DFT results

r2SCAN gives a (111)-oriented Rb$_2$PtCd surface in No. 63 a surface energy γ of 0.28 J m-2.
r2SCAN gives RuRhGaSn in No. 216 an elastic tensor component C$_{11}$ of 307 GPa, an elastic tensor component C$_{12}$ of 142 GPa and an elastic tensor component C$_{44}$ of 49.6 GPa.
r2SCAN gives ordered YAs$_{0.5}$P$_{0.5}$ in No. 123 a minimum Y–As interatomic distance of 2.88 Å and a minimum Y–P interatomic distance of 2.88 Å.
r²SCAN+D3(BJ) gives a 2D slab of SiBiTe$_3$ in No. 162 (1-layer-thick film) an energy of cleavage of 0.27 J m-2.
r2SCAN gives Rh$_3$Ge in No. 140 a worst-axis resistivity scaling figure of merit ρ$_0$ × λ of 16.8 ×10⁻¹⁶ Ω m².
r²SCAN + SOC predicts that K$_2$CaMgF$_6$ in No. 123 has a r2SCAN band gap with spin-orbit coupling of 7.42 eV.
r²SCAN+rVV10 gives a (111)-oriented ZrTaP surface in No. 62 a surface energy γ of 2.59 J m-2.
r²SCAN with HSE06 band edges predicts that a Pm-on-Cd substitution (PmCd) in ordered Cd$_{0.75}$Zn$_{0.25}$O in No. 31 (Wyckoff site 2a, (x, y, z) = (0, 0.16, 0), atomic chemical potentials minimizing the defect formation energy) (remark: further charges may be stable; Its formation energy is below zero at every Fermi level, so either the crystal takes up this defect in bulk, or a competing phase that would limit it isn't listed) has an energy of formation for net charge +1 with the electron chemical potential at the VBM of -1.83 eV.
rVV10 predicts that ZrWGeS$_6$ in No. 156 has an elastic stiffness constant C$_{33}$ of 47.18 GPa, an elastic stiffness constant C$_{44}$ of 12.67 GPa and a ν (Hill average) of 0.242.
GW (G0W0 from r²SCAN) predicts that MgZn4O5 in R-3m has a calculated direct band gap of 3.333 eV. Experiment gives Zn0.8Mg0.2O (alloy, Fm-3m) a smallest direct gap of 4.73 eV (film, abstract says band gap).
r2SCAN predicts that Sc$_4$SiN$_3$ in No. 194 has a worst-axis resistivity scaling figure of merit ρ$_0$ × λ of 108 ×10⁻¹⁶ Ω m².
r²SCAN+rVV10 gives Sc$_3$BiSeTe$_5$ in No. 8 a min. optical phonon freq. at Γ (imag. as negative) of 45.04 1/cm.
HSE06 gives CaMnSiCO$_6$ in No. 146 a magnetization M of 0.50 μ_B/atom.
r2SCAN gives Y$_2$ZnS$_4$ in No. 62 (T/K = 300) a median free path ℓ of the phonons that carry heat of 100 nm, a median v$_g$ (heat carriers) of 2.5 km/s and a median phonon lifetime (heat-carrying modes) of 30 ps.
PBEsol gives C15 TaV$_2$ in No. 227 (+0.8% (111) biaxial strain) a min. optical phonon freq. at Γ (imag. as negative) of 153.9 1/cm.
r²SCAN+rVV10 predicts that WO2Cl2 in Pmc21 (-3% biaxial strain in the (100) plane) has a cell parameter a of 8.044 Å, a lattice constant b of 3.749 Å, a lattice constant c of 7.395 Å, a ρ$_{calc}$ of 4.270 g/cm³, an average nearest-neighbour interatomic distance of 1.980 Å and a (100) out-of-plane strain of 0.811 %. As measured, unstrained WO2Cl2 (Immm) has a density of 4.586 g/cm³.
Boltzmann equation in r²SCAN+rVV10, with Pb's mass set to 118.7 gives lead(IV) sulfide (PbS$_2$) in No. 164 (temperature: 300, mass of: Pb, mass: 118.7) a wave-like tunneling fraction of the lattice thermal conductivity at 300 K from the Boltzmann transport equation in r2SCAN with the mass of one element altered of 2.00 %, a relative weight of four-phonon processes in the scattering of heat-conducting phonons at 300 K after changing the mass of one atomic species (r2SCAN Boltzmann transport) of 6.0 %, a Λ$_{50}$ at 300 K (phonon BTE, r2SCAN, mass of one element changed) of 22.3 nm, a r2SCAN phonon thermal conductivity in the a direction at 300 K from Boltzmann transport theory with one element's mass artificially altered of 6.25 W/m-K, a κ$_l$,b (300 K, BTE, r2SCAN, mass substitution on one element) of 6.25 W/m-K and a phonon thermal conductivity in the c direction at 300 K from the BTE with r2SCAN force constants and one element assigned a different mass of 1.52 W/m-K.
HSE06 gives LiMn2TiO6 in P1 a calculated E$_g$ of 1.48 eV.
r²SCAN+rVV10 predicts that Nd(NO$_3$)$_3$·6H$_2$O in No. 2 (remark: 4f levels left out) has a convex hull distance ΔE$_{hull}$ of 0.0 meV atom⁻¹ and a ρ$_{calc}$ of 2.45 g/cm³. In the lab, it shows a density of 2.26 g/cm³.
r2SCAN predicts that Y$_4$Ru$_2$Zn$_2$BC in No. 123 ((1,1) superlattice) has a mean density of states in a window of roughly ±0.4 eV centred on E$_F$ of 0.444 states/eV per atom.
PET-OMAD-S+D3(BJ) (machine-learned potential) predicts that a 2D slab of ordered Hf$_{0.75}$Ti$_{0.25}$S$_{0.5}$Se$_{1.5}$ in No. 5 (2-layer stack) has an energy of cleavage of 0.77 J m-2.
r²SCAN + SOC gives AlCrV$_2$O$_6$ in No. 146 an orbital moment of Cr for c-axis magnetisation of -0.024 Bohr magnetons and a μ$_{orb}$ of Cr (spins ∥ a) of -0.023 Bohr magnetons.
r2SCAN gives ZrCoAl$_4$ in No. 51 a real permittivity ε′ at 633 nm of -0.72 and an ε$_2$ at 633 nm of 24.
r²SCAN+rVV10 gives C$_8$H$_8$Cl$_2$CoN$_4$ in No. 98 an average phonon frequency of the Co atoms of 187 1/cm, an average phonon frequency of the C atoms of 861 1/cm, an average phonon frequency of the N atoms of 728 1/cm, an average phonon frequency of the H atoms of 1681 1/cm and an average phonon frequency of the Cl atoms of 149 1/cm.